Simulation summary

Compound	Space group	System	Method	Remark	Result	experimental value
SrNiAuGa2	P4/nmm	-	r2SCAN meta-GGA	-	L* 83; CIELAB a* (+ red, − green) 4; CIELAB b* 4; C* value in CIELAB color space 6	-
orthorhombic hafnium monoboride	Cmcm	-	PET-OMAD-S (machine-learned potential)	-	average volume per atom 12.7 Å^3/atom	-
4H-lead iodide	-	at 300 K	r2SCAN+rVV10	-	frequency below which phonons contribute 50% of κ<sub>L</sub> in 100 nm grains 27 1/cm; frequency below which phonons contribute 90% of κ<sub>L</sub> in 100 nm grains 86 1/cm	-
amorphous SiO<sub>2</sub>/predominantly crystalline HfO<sub>2</sub> with an oxide layer of 75% aluminum and 25% cerium	-	-	r2SCAN meta-GGA	a learned potential made the glass	threshold voltage shift -0.021 V; extra thickness 2.214 Å; energy difference ΔE per cation relative to the parent oxide crystal 0.453 eV	-
tetragonal Ni1 Ru1 Sb2 Zr2	I-42d	-	r2SCAN meta-GGA	-	n<sub>o</sub> 4.178; refractive index for light polarized along the c axis 4.184	-
trigonal N1 Ti6	P-31m	+1.5% biaxial strain in the (0001) plane	HSE06 hybrid DFT	without LO-TO splitting	highest phonon wavenumber at q = 0 (without LO–TO splitting) 547 1/cm	-
monoclinic Cu2 Ga2 Pd1	C2/m	-	r2SCAN meta-GGA	-	ε<sub>2</sub> at 3 eV excluding the intraband (Drude) term 12; ε<sub>2</sub> at 5 eV excluding the intraband (Drude) term 8.3	-
orthorhombic Al3 La1 Rh2	Cmcm	-	r2SCAN meta-GGA	-	hyperbolic window width 0.00 eV; mean interband ε″ (800–2500 nm) 40	-
monoclinic C<sub>7</sub>H<sub>9</sub>N	C2/c	-	r2SCAN+rVV10 shifted to the HSE06 gap	-	real part of the refractive index at 589 nm with the electric field 11° off the a axis 1.53; refractive index n<sub>b</sub> at 589 nm 1.82; refractive index n for 589 nm light polarised at 49° to the c axis 1.91	-
cubic Br6 Lu1 Na1 Rb2	Fm-3m	-	r2SCAN+rVV10	-	formation enthalpy -2.01 eV per atom	-
trigonal barium manganese tantalate	P-3m1	-	r2SCAN+U	-	net magnetic moment μ 0.00 μB per atom	-
Ti3InN	C2/m	-	r2SCAN meta-GGA	-	400–700 nm absorption cross section per volume of a sphere in water in the small-particle limit 16 μm²/μm³; 700–1350 nm absorption cross section per volume of a sphere in water in the small-particle limit 5.0 μm²/μm³	-
monoclinic Au1 Cs1 K1 Sb1	P2<sub>1</sub>/m	-	r2SCAN+rVV10	-	electron effective mass along [010] 0.22 mₑ; conduction-band effective mass at 2° from the a axis 0.50 mₑ; effective mass of electrons at an angle of 2° to the normal of the ab plane 1.5 mₑ	-
orthorhombic Ca1 In1 Ni1	Pnma	-	r2SCAN meta-GGA	-	Re(ε) at 633 nm -4.1; optical dielectric constant (imaginary part, 633 nm) 14	-
melt-quenched amorphous hafnium-silicon-nitrogen-oxygen (18.2 at.% Hf, 18.2 at.% Si, 18.2 at.% N and 45.5 at.% O)	-	interstitial nitrogen, mean over sites	HSE06 hybrid DFT	this method failed its lab check in oxides; a learned potential made the glass; often metastable	E(-/2-) - E<sub>VBM</sub> 2.77 eV; E<sub>CBM</sub> - E(-/2-) 1.61 eV	-
Y3CuSiS7	P63	Al on Si's site, in the growth that favours it most	r2SCAN with HSE06 band edges	further charges may be stable	formation energy (charge +1, Fermi level at VBM) 1.11 eV; formation energy (charge 0, Fermi level at VBM) 0.90 eV; formation energy (charge -1, Fermi level at VBM) 1.30 eV	-
V4Pd5Pt3	C2	+4.5% biaxial strain in the (001) plane, other dimensions held	r2SCAN meta-GGA	-	density of electronic states g(E) within roughly 0.4 eV on either side of the Fermi level 0.862 states/eV per atom; average in-plane stress (σ<sub>xx</sub> + σ<sub>yy</sub>)/2 (tensile > 0) 17.16 GPa	-
cubic Ca1 Na1 P1	F-43m	-	DFT-LDA	-	Voigt–Reuss–Hill shear modulus 26.24 GPa; polycrystalline Young's modulus (Hill) 65.52 GPa; elastic tensor component C<sub>11</sub> 83.92 GPa; elastic tensor component C<sub>12</sub> 23.12 GPa; elastic tensor component C<sub>44</sub> 23.78 GPa	-
Ru(0001) on LiGaO2(010) (β-NaFeO2 structure)	-	-	r2SCAN+rVV10	-	equilibrium interfacial distance d<sub>0</sub> 1.80 Å	-
La4Sb2PN2	C2/m	-	r2SCAN+rVV10	-	wavelength of the dip in R(λ) 620 nm; reflectivity at the dip 25 %	-
monoclinic C<sub>6</sub>H<sub>10</sub>S	C2/c	-	r2SCAN+rVV10	-	number of electrons in occupied 2p states per C atom 3.2; VBM-referenced center of mass of the occupied C 2p partial DOS -4.89 eV; number of electrons in occupied 1s states per H atom 0.7; VBM-referenced center of mass of the occupied H 1s partial DOS -5.48 eV; number of electrons in occupied 3p states per S atom 4.2; VBM-referenced center of mass of the occupied S 3p partial DOS -2.18 eV	-
tetragonal Au1 La2 Pt4 Si3	P-4m2	-	r2SCAN meta-GGA	-	hyperbolic window width 0.00 eV; mean interband ε″ (800–2500 nm) 34	-
tetragonal Al11 Ni1 Ti4	P4mm	neutral missing titanium atom, Ti-rich	r2SCAN meta-GGA	-	defect formation energy 1.50 eV	-
YCo5	P6/mmm	+2% uniaxial strain along [11-20]	DFT (PBEsol)	-	average volume per atom 13.2 Å^3/atom	unstrained YCo5 (P6/mmm): volume = 14.06 Å³/atom (diffraction)